Calculated properties

[an estimate of Ce³⁺'s light (PBEsol ΔSCF and a learned potential's force constants)] Li2BaTe2 [P-3m1, No. 164]: estimated Ce³⁺ Stokes shift = 0.16 eV, est. emission FWHM per band (Ce³⁺ doublet, 300 K) = 154 meV
[an estimate of Ce³⁺'s light (r2SCAN+U ΔSCF and a learned potential's force constants)] CaLu2O4 [Pnma, No. 62]: estimated Ce³⁺ Stokes shift = 0.38 eV, est. emission FWHM per band (Ce³⁺ doublet, 300 K) = 244 meV
[an estimate of Ce³⁺'s light (r2SCAN+U ΔSCF and a learned potential's force constants)] LaP3N6 [Pa-3]: estimated Ce³⁺ Stokes shift = 0.18 eV, est. emission FWHM per band (Ce³⁺ doublet, 300 K) = 174 meV
[an estimate of Ce³⁺'s light (r2SCAN+U ΔSCF and a learned potential's force constants)] KSrY(BO3)2 [R3m, No. 160]: estimated Ce³⁺ Stokes shift = 0.44 eV, est. emission FWHM per band (Ce³⁺ doublet, 300 K) = 270 meV
[an estimate of Ce³⁺'s light (r2SCAN+U ΔSCF and a learned potential's force constants)] Li6Ca3MgP2N8 [P1, No. 1]: estimated Ce³⁺ Stokes shift = 0.31 eV, est. emission FWHM per band (Ce³⁺ doublet, 300 K) = 246 meV
[an estimate of Ce³⁺'s light (PBEsol ΔSCF and a learned potential's force constants)] GdLu2Al5O12 [I-42d, No. 122]: estimated Ce³⁺ Stokes shift = 0.17 eV, est. emission FWHM per band (Ce³⁺ doublet, 300 K) = 178 meV
[an estimate of Ce³⁺'s light (r2SCAN+U ΔSCF and a learned potential's force constants)] Cs2BaSrH6 [P21/c, No. 14]: estimated Ce³⁺ Stokes shift = 0.33 eV, est. emission FWHM per band (Ce³⁺ doublet, 300 K) = 322 meV
[an estimate of Ce³⁺'s light (PBEsol ΔSCF and a learned potential's force constants)] sodium gadolinium sulfide [R-3m, No. 166]: estimated Ce³⁺ Stokes shift = 0.22 eV, est. emission FWHM per band (Ce³⁺ doublet, 300 K) = 189 meV